CaZn2As2 [P-3m1] (at 6 GPa) was studied in DFT-PBEsol, where its lattice parameter a equals 4.031 Å, its unit cell dimension c equals 6.691 Å, its density equals 5.655 g/cm^3, its ⟨d_NN⟩ equals 2.539 Å, its shortest Ca–X distance (X in the first shell) equals 2.876 Å and its d_max from Ca to its first coordination shell equals 2.876 Å. Measurements on CaZn2As2 (CaAl2Si2 type, P-3m1) at ambient pressure find a = 4.162, c = 7.01 Å (X-ray diffraction) and a density of 5.06 g/cm³ (X-ray density, X-ray diffraction).
Within DFT-PBEsol, tetragonal GaBAs2 [P-4m2, #115] is found to have a lattice parameter a of 3.655 Å, a unit cell dimension c of 5.383 Å, a density of 5.318 g/cm^3, a ⟨d_NN⟩ of 2.214 Å, a shortest B–X distance (X in the first shell) of 2.151 Å and a d_max from B to its first coordination shell of 2.151 Å.
Within DFT-PBEsol, zinc-blende CdSe [F-43m] is found to have a lattice parameter a of 6.090 Å, a density of 5.627 g/cm^3, a ⟨d_NN⟩ of 2.637 Å and a mean separation ⟨d⟩ between cadmium and its 4 closest neighbors of 2.637 Å. When it is measured, a = 6.04 Å (zincblende) and the density is 5.66 g/cm³ (zinc blende).
tetragonal Al5TaTi2 [P4/mmm, #123] was studied in DFT-PBEsol, where its lattice parameter a equals 3.908 Å, its unit cell dimension c equals 8.254 Å, its density equals 5.423 g/cm^3 and its ⟨d_NN⟩ equals 2.763 Å.
Zn2STe [P3m1] (+1% biaxial strain in the (0001) plane) was studied in DFT-PBEsol, where its lattice parameter a equals 4.076 Å, its unit cell dimension c equals 6.606 Å, its density equals 5.073 g/cm^3, its ⟨d_NN⟩ equals 2.408 Å, its shortest Te–X distance (X in the first shell) equals 2.571 Å and its d_max from Te to its first coordination shell equals 2.631 Å.
Within DFT-PBEsol, tetragonal barium trisulfide [P-42_1m, #113] is found to have a lattice parameter a of 6.806 Å, a unit cell dimension c of 4.109 Å, a density of 4.074 g/cm^3, a ⟨d_NN⟩ of 2.358 Å, a shortest Ba–X distance (X in the first shell) of 3.188 Å and a d_max from Ba to its first coordination shell of 3.509 Å. As measured, it has a = 6.871, c = 4.168 Å (single crystal, X-ray diffraction) and a density of 3.94 g/cm³ (single crystal, X-ray density, X-ray diffraction).
Within DFT-PBEsol, rutile stannic oxide [P4_2/mnm, #136] is found to have a lattice parameter a of 4.771 Å, a unit cell dimension c of 3.213 Å, a density of 6.844 g/cm^3, a ⟨d_NN⟩ of 2.066 Å, a shortest O–X distance (X in the first shell) of 2.066 Å and a d_max from O to its first coordination shell of 2.071 Å. In the lab, SnO2 (P42/mnm) shows a = 4.738, c = 3.188 Å (rutile, 299 K, X-ray diffraction) and a density of 6.95 g/cm³ (cassiterite, single crystal).
tetragonal ordered Mg0.75Zn0.25O [I4/mmm, #139] (+2.4% (001) biaxial strain) was studied in DFT-PBEsol, where its lattice parameter a equals 4.327 Å, its unit cell dimension c equals 8.318 Å, its density equals 4.313 g/cm^3, its ⟨d_NN⟩ equals 2.074 Å, its shortest O–X distance (X in the first shell) equals 2.058 Å and its d_max from O to its first coordination shell equals 2.164 Å.
Within DFT-PBEsol, B1 potassium bromide is found to have a lattice parameter a of 6.555 Å, a density of 2.806 g/cm^3, a ⟨d_NN⟩ of 3.277 Å and a mean separation ⟨d⟩ between potassium and its 6 closest neighbors of 3.277 Å. When it is measured, a = 6.6 Å (diffraction) and the density is 2.75 g/cm³ (cubic, specific gravity).
Within DFT-PBEsol, a Sn substitutional on As (Sn_As) (next to 2 Ge and 1 Si) in a sheet of Ge3Si3P4As2 (1 out of 6) is found to have a lattice parameter a of 3.558 Å, a length of lattice vector b of 21.15 Å, a height difference Δz between the highest and lowest atoms of 5.532 Å, an average nearest-neighbor distance at the 3-coordinate dopant site of 2.710 Å and a per-atom area change ΔA/A_0 of -0.468 %.
A Br substitutional on S (Br_S) (site 3 of 4) in trigonal WMoS2Te2 [P3m1, #156] (25% Br substitution) was studied in PBE+D3(BJ), where its lattice parameter a equals 3.336 Å, its unit cell dimension c equals 26.22 Å, its average nearest-neighbor distance at the 3-coordinate dopant site equals 2.703 Å and its ΔV_atom/V_atom equals 2.803 %.
Within DFT-PBEsol, rhombohedral Sb [R-3m] (+0.5% uniaxial strain along [1-100]) is found to have a lattice parameter a of 4.334 Å, a unit cell dimension c of 11.05 Å, a density of 6.773 g/cm^3, a ⟨d_NN⟩ of 2.925 Å, a shortest Sb–X distance (X in the first shell) of 2.925 Å and a d_max from Sb to its first coordination shell of 3.301 Å. When unstrained Sb (A7, R-3m) is measured, a = 4.307, c = 11.273 Å (299 K). When unstrained Sb (alpha (grey), rhombohedral, R-3m) is measured, the density is 6.68 g/cm³ (298 K).
C15 Laves phase V2Ta was studied in DFT-PBEsol, where its lattice parameter a equals 7.051 Å, its density equals 10.72 g/cm^3, its ⟨d_NN⟩ equals 2.636 Å, its shortest V–X distance (X in the first shell) equals 2.493 Å and its d_max from V to its first coordination shell equals 2.493 Å. When it is measured, a = 7.16 Å (MgCu2 type, neutron diffraction).
Within DFT-PBEsol, BeZnSe2 [R3m] (+1.5% biaxial strain in the (0001) plane) is found to have a lattice parameter a of 3.867 Å, a unit cell dimension c of 18.60 Å, a density of 4.805 g/cm^3, a ⟨d_NN⟩ of 2.289 Å, a shortest Zn–X distance (X in the first shell) of 2.408 Å and a d_max from Zn to its first coordination shell of 2.432 Å.
Within DFT-PBEsol, an In substitutional on Ge (In_Ge) in zinc metagermanate ilmenite (1 out of 8) is found to have a lattice parameter a of 5.039 Å, a unit cell dimension c of 13.83 Å, an average nearest-neighbor distance at the 6-coordinate dopant site of 2.132 Å and a ΔV_atom/V_atom of 2.001 %.
Within DFT-r2SCAN, tetragonal Al3BN2P2 [P-4m2, #115] is found to have a lattice parameter a of 3.320 Å, a unit cell dimension c of 9.324 Å, a density of 2.936 g/cm^3, a ⟨d_NN⟩ of 1.956 Å, a shortest N–X distance (X in the first shell) of 1.929 Å and a d_max from N to its first coordination shell of 1.945 Å.